Compound  Symmetry  Case  Theory  Remark  Result  measured
Sc6AsSe3  P21/m  -  DFT-r2SCAN  -  volume per atom 21.5 Å³ per atom  -
K2Mn3Cl8  C2/m  at 300 K  r²SCAN+U+rVV10  -  frequency at 50% cumulative lattice thermal conductivity for 100 nm grains 38 cm-1; frequency at 90% cumulative lattice thermal conductivity for 100 nm grains 112 cm-1  -
cobaltite (CoAsS)  -  free holes  r²SCAN+SOC  The undoped crystal's own electrons and holes change the coefficient by 10 μV/K or more up to 10¹⁸ per cm³ at 900 K, and the second set's often at heavier doping and lower temperature too. Those values hang on the gap, and on giving electrons and holes the same relaxation time. r2SCAN usually makes a gap too narrow. HSE06 gives these bands a gap of 1.73 eV  Seebeck coefficient at 600 K and a carrier concentration of 1e+18 cm⁻³ 730 μV K⁻¹; Seebeck coefficient at 600 K and a carrier concentration of 1e+19 cm⁻³ 531 μV K⁻¹; Seebeck coefficient at 600 K and a carrier concentration of 1e+20 cm⁻³ 335 μV K⁻¹; Seebeck coefficient at 600 K and a carrier concentration of 1e+21 cm⁻³ 153 μV K⁻¹  -
Li3AlN2  Ia-3  electrons  r²SCAN+SOC  -  maximum power factor divided by relaxation time at 300 K 8.1 ×10¹⁰ W/(m K² s); maximum power factor divided by relaxation time at 600 K 23 ×10¹⁰ W/(m K² s); maximum power factor divided by relaxation time at 900 K 42 ×10¹⁰ W/(m K² s)  -
ScLaO3  P2_1/m  -  TASK  -  computed E_gap 5.64 eV  ScLaO3 (Pnma): band gap = 6.0 eV (onset of optical conductivity)
SrSiN2  P21/c  -  DFT-r2SCAN  -  heat of formation -1.39 eV/atom  -
Ir2RuSc3Ge3  Amm2  -  DFT-r2SCAN  -  ħω_p (intraband, unscreened) 4.52 eV; smallest eigenvalue of the unscreened plasma frequency tensor 1.69 eV; first (lowest) plasmon energy 19.37 eV; solar absorptance of an opaque sample 45 %; VLT (10 nm film) 32 %; energy width ΔE of the hyperbolic window 0.52 eV  -
Zn2SiO4  I-42d  free holes  r²SCAN+SOC  The holes are so heavy that they may hop rather than move in bands, which the calculation assumes  Seebeck coefficient at 600 K and a carrier concentration of 1e+18 cm⁻³ 856 μV K⁻¹; Seebeck coefficient at 600 K and a carrier concentration of 1e+19 cm⁻³ 658 μV K⁻¹; Seebeck coefficient at 600 K and a carrier concentration of 1e+20 cm⁻³ 460 μV K⁻¹; Seebeck coefficient at 600 K and a carrier concentration of 1e+21 cm⁻³ 261 μV K⁻¹  -
TiCu2Al on ZnSe(001)  -  -  r²SCAN with HSE06 band edges  this method failed its lab check  n-type SBH 0.84 eV; p-type SBH 1.45 eV  -
SnVSc  P4/nmm  -  r²SCAN+SOC  -  MCA constant 0.67 MJ/m³; MAE 0.26 meV per magnetic atom  -
Ni3Ge2  Pmma  -  DFT-r2SCAN  -  SC transition temperature (mu star = 0.10) 0.11 K; SC transition temperature (mu star = 0.16) 0.00 K  -
Mg2FeIrP2  Ibam  -  DFT-r2SCAN  -  density of states at the Fermi level with spin-orbit coupling 0.35 per eV per atom; spin-orbit-corrected cohesive energy E_coh 4.03 eV/atom  -